Computed values

Ag5Al4 [I4/mmm]
functional: r2SCAN
energy above hull: 55 meV/atom
cohesive energy: 3.18 eV/atom
states at Fermi level: 0.33 per eV per atom
unenhanced Sommerfeld coefficient: 6.93 mJ/(mol K²)
density: 7.28 g/cm³

MnTe2O5 [Pbcn]
functional: r²SCAN+U
isochoric heat capacity (50 K): 38.4 J/(mol K)
isochoric heat capacity (100 K): 84.0 J/(mol K)
isochoric heat capacity (200 K): 134.4 J/(mol K)
isochoric heat capacity (298 K): 160.0 J/(mol K)
isochoric heat capacity (600 K): 187.2 J/(mol K)
isochoric heat capacity (1000 K): 194.4 J/(mol K)

Bi3Ru3O11 [Pn-3]
functional: r2SCAN
cohesive energy: 4.59 eV/atom
states at Fermi level: 0.21 per eV per atom
unenhanced Sommerfeld coefficient: 8.5 mJ/(mol K²)
density: 9.10 g/cm³
formation energy with spin-orbit coupling: -1.153 eV/atom
measured: density = 8.8 g/cm³ (Bi3GaSb2O11 type, directly measured, not X-ray density)

CoGaSn [F-43m]
functional: PBEsol
lowest optical phonon at the zone centre (negative if imaginary): 159.5 cm⁻¹
mean linear thermal expansion coefficient at 300 K: 13.03 10⁻⁶/K
mean Grüneisen parameter at 300 K: 1.962
heat capacity at constant pressure at 300 K: 74.40 J/(mol K)
entropy at 298.15 K: 108.27 J/(mol K)

MnMoV2, slab model of the (110) surface, about 8 Å thick
functional: PBEsol+DMFT
electronic heat capacity coefficient γ: 14.984 mJ/(mol K²)

AlB12C2 [Cm]
functional: r2SCAN
vibrational entropy (50 K): 0 J/(mol K)
vibrational entropy (100 K): 8 J/(mol K)
vibrational entropy (200 K): 40 J/(mol K)
vibrational entropy (298 K): 92 J/(mol K)
vibrational entropy (600 K): 258 J/(mol K)
vibrational entropy (1000 K): 422 J/(mol K)

BaCu(TeO3)2 [C2/c]
functional: r2SCAN
isochoric heat capacity (50 K): 61 J/(mol K)
isochoric heat capacity (100 K): 113 J/(mol K)
isochoric heat capacity (200 K): 169 J/(mol K)
isochoric heat capacity (298 K): 199 J/(mol K)
isochoric heat capacity (600 K): 233 J/(mol K)
isochoric heat capacity (1000 K): 243 J/(mol K)

CsCl-type BrCs [Pm-3m]
functional: r²SCAN+rVV10
vibrational entropy (50 K): 27.8 J/(mol K)
vibrational entropy (100 K): 57.2 J/(mol K)
vibrational entropy (200 K): 90.2 J/(mol K)
vibrational entropy (298 K): 109.8 J/(mol K)
vibrational entropy (600 K): 144.6 J/(mol K)
vibrational entropy (1000 K): 170.0 J/(mol K)
measured: standard entropy = 113.05 J/(mol K) (298 K)

Y2CuSi [Amm2]
functional: r2SCAN
energy above hull: 15 meV/atom
cohesive energy: 4.80 eV/atom
states at Fermi level: 0.68 per eV per atom
unenhanced Sommerfeld coefficient: 6.44 mJ/(mol K²)
density: 5.04 g/cm³

Pd3Se4 [Fd-3m]
functional: PBEsol+DMFT
electronic heat capacity coefficient γ: 8.680 mJ/(mol K²)

Ir [P42/mnm]
functional: r2SCAN
energy above hull: 153 meV/atom
cohesive energy: 6.97 eV/atom
states at Fermi level: 1.20 per eV per atom
unenhanced Sommerfeld coefficient: 2.84 mJ/(mol K²)
density: 22.12 g/cm³
formation energy with spin-orbit coupling: 0.147 eV/atom
measured: Ir (Fm-3m): cohesive energy = 6.94 eV per atom (0 K), density = 22.4 g/cm³ (298 K, rounded value); Ir (fcc, Fm-3m): Sommerfeld coefficient = 3.2 mJ/(mol K²)

rock-salt IRb [Fm-3m]
functional: PET-OMAD-S (machine-learned potential)
mean linear thermal expansion coefficient at 300 K: 43.88 10⁻⁶/K
mean Grüneisen parameter at 300 K: 1.673
heat capacity at constant pressure at 300 K: 52.86 J/(mol K)
entropy at 298.15 K: 120.50 J/(mol K)
measured: linear thermal expansion coefficient = 38 10⁻⁶/K (295 K, compiled room-temperature measurements), Grüneisen parameter = 1.51 (NaCl structure, 298 K, thermodynamic), heat capacity = 12.5 cal/(mol K) (298 K), standard entropy = 118 J/(mol K) (cubic, 298 K)

Ir2Y3Zn9 [Immm]
functional: r2SCAN
energy above hull: 33 meV/atom
cohesive energy: 3.32 eV/atom
states at Fermi level: 0.58 per eV per atom
unenhanced Sommerfeld coefficient: 19.3 mJ/(mol K²)
density: 8.55 g/cm³
formation energy with spin-orbit coupling: -0.467 eV/atom

YScRhZn [F-43m]
functional: r2SCAN
energy above hull: 105 meV/atom
cohesive energy: 4.39 eV/atom
states at Fermi level: 0.59 per eV per atom
unenhanced Sommerfeld coefficient: 5.52 mJ/(mol K²)
density: 6.49 g/cm³

Ba7Na3Pt2 [Cmmm]
functional: r2SCAN
energy above hull: 9 meV/atom
cohesive energy: 2.79 eV/atom
states at Fermi level: 0.69 per eV per atom
unenhanced Sommerfeld coefficient: 19.6 mJ/(mol K²)
density: 3.87 g/cm³
formation energy with spin-orbit coupling: -0.359 eV/atom

Cr2CuRh3 [P4/mmm]
functional: PBEsol+DMFT
electronic heat capacity coefficient γ: 19.914 mJ/(mol K²)